MgNiP<sub>2</sub>O<sub>7</sub> [P-1]
functional: r2SCAN+U
average vibrational frequency of the magnesium atoms: 311 cm-1
average vibrational frequency of the nickel atoms: 209 cm-1
average vibrational frequency of the phosphorus atoms: 652 cm-1
average vibrational frequency of the oxygen atoms: 536 cm-1

Sr2GaNbO6 [I4/m], O vacancy, site 4e at 0 0 0.25
functional: r2SCAN with HSE06 band edges
remark: further charges may be stable
zero-phonon line energy E<sub>ZPL</sub> for capture of a hole by the defect with charge 0: 3.45 eV
reorganization energy for hole capture by the q = 0 defect: 1.62 eV
average phonon energy for hole capture in charge state 0: 44 meV
lower bound on the HR factor for hole capture at charge 0: 37.3
classical energy barrier for hole capture by multiphonon emission at charge 0: 0.51 eV
E<sub>em</sub> (radiative h⁺ capture, initial charge 0): 1.83 eV

β-TeO<sub>3</sub>, free holes
functional: PBEsol on HSE06 bands
remark: At their thermal speed the carriers would travel less than 0.5 nm between collisions, so transport in bands, which the calculation assumes, doesn't hold
highest phonon energy ħω_max: 111 meV

BaLa3Au4 [Pm]
functional: r2SCAN meta-GGA
ρλ along the worst axis: 23.5 ×10⁻¹⁶ Ω m²

Sr<sub>3</sub>(Se<sub>2</sub>O<sub>5</sub>)(SeO<sub>3</sub>)Cl<sub>2</sub> [Pnma]
functional: r2SCAN shifted to the HSE06 gap
real part of the refractive index for E ∥ a at 589 nm: 1.83
n<sub>b</sub>(589 nm): 1.89
n (E ∥ c, λ = 589 nm): 1.81

4H-SiC [P6<sub>3</sub>mc], B<sub>C</sub>-F<sub>i</sub> associate
functional: HSE06 hybrid DFT
charge-state transition level (+2/+1) referenced to the VBM: 0.36 eV
charge-state transition level (+2/+1) under the CBM: 2.78 eV
charge-state transition level (+1/0) referenced to the VBM: 0.52 eV
charge-state transition level (+1/0) under the CBM: 2.62 eV
charge-state transition level (0/−2) referenced to the VBM: 2.19 eV
charge-state transition level (0/−2) under the CBM: 0.95 eV

Ce3CuSnS7 [P63]
functional: HSE06 hybrid DFT
computed minimum direct energy gap: 2.79 eV

In<sub>6</sub>TeO<sub>12</sub> [R-3], V<sub>In</sub> center, at the chemical potential limit most favorable to the defect
functional: r2SCAN with HSE06 band edges
remark: further charges may be stable
formation energy E<sub>f</sub> of the defect with charge -3 for a Fermi level at the top of the valence band: 11.67 eV

CsRbPtTe2 [Imm2]
functional: r2SCAN+rVV10
Bader partial charge averaged over Cs sites: 0.73 e
Bader partial charge averaged over Rb sites: 0.78 e
Bader partial charge averaged over Pt sites: -0.52 e
Bader partial charge averaged over Te sites: -0.50 e

Ga<sub>2</sub>Al<sub>5</sub>P<sub>7</sub> [R3m], As<sub>P</sub> center (site 5 of 7), 1 of 21 replaced
functional: PET-OMat-S (machine-learned potential)
ΔE<sub>sub</sub>: 0.33 eV

BiNiB<sub>3</sub>O<sub>7</sub> [Aem2]
functional: r2SCAN+U and HSE06
max. thickness-shear k²: 5.2 %
highest e<sub>31</sub>,f under substrate clamping: 0.87 C/m2
energy harvesting figure of merit in the optimum orientation: 7.2 GPa

TbZnSn [P6<sub>3</sub>/mmc]
functional: r2SCAN meta-GGA
Tc for a Coulomb pseudopotential of 0.10 with 4f moments neglected: 0.00 K
Tc for a Coulomb pseudopotential of 0.16 with 4f moments neglected: 0.00 K

IrNi3Cu3Al [R3m]
functional: SOGGA
average DOS within approximately ±0.2 eV of the Fermi level: 0.838 states/eV per atom

Hg<sub>2</sub>GeSe<sub>4</sub> [I-42m]
functional: GW (G₀W₀@r2SCAN)
computed band gap E<sub>g</sub>: 1.45 eV
measured: Hg2GeSe4 (I-4): band gap = 1.17 eV (powder, UV-vis diffuse reflectance)

CsGdCoO<sub>3</sub> [Cmcm]
functional: r2SCAN meta-GGA
Curie–Weiss θ: -124 K

BaCuAs [P-6m2]
functional: r2SCAN-L
volume: 25.1 Å³ per atom

CsNaHgS<sub>2</sub> [Cmme]
functional: r2SCAN+rVV10
rigidity modulus: 10.2 GPa
Young's modulus of elasticity: 26.1 GPa
Poisson's ratio σ: 0.28
ρ: 4.73 g/cm^3
B: 19.7 GPa
universal anisotropic index: 0.36

Er<sub>5</sub>Pd<sub>2</sub>In<sub>4</sub> [Pbam]
functional: r2SCAN meta-GGA
C44: 43.7 GPa
C55: 53.2 GPa
C66: 43.0 GPa

CaCuF<sub>6</sub> [R-3m]
functional: r2SCAN meta-GGA
Ca 3d projected DOS at the Fermi level (states/eV per Ca atom): 0.009
Cu 3d projected DOS at the Fermi level (states/eV per Cu atom): 0.50
F 2p projected DOS at the Fermi level (states/eV per F atom): 0.20

ordered Hg<sub>0.25</sub>Cd<sub>0.75</sub>Te (110) surface [P-43m], outermost layer HgCdTe<sub>2</sub>, subsurface Cd<sub>2</sub>Te<sub>2</sub>, from the bulk band edges
functional: r2SCAN+rVV10
surface electron affinity (EA): 4.72 eV

Cs<sub>3</sub>GaBr<sub>4</sub> [Pmn2<sub>1</sub>]
functional: r2SCAN+rVV10
energy above the convex hull: 107 meV/atom
cohesive energy E<sub>c</sub>: 3.04 eV per atom
ρ: 3.78 g/cm^3

CdTcO<sub>4</sub>I [C2/m]
functional: r2SCAN meta-GGA
V<sub>zz</sub> at the I nucleus: -36.7 ×10²¹ V/m²
iodine electric field gradient (EFG) asymmetry parameter: 0.36
magnitude of e²qQ/h at the I site: 611 MHz
highest zero-field quadrupole resonance frequency of the I nuclei: 179 MHz

Sc5MgGa4 [P4/mmm]
functional: r2SCAN meta-GGA
Bader partial charge averaged over Sc sites: 1.30 e
Bader partial charge averaged over Ga sites: -1.54 e

P [P2/m]
functional: r2SCAN+rVV10
formation energy: 0.01 eV per atom
measured: P (phase not stated): formation enthalpy = -4.2 kcal/mol (relative to solid P4)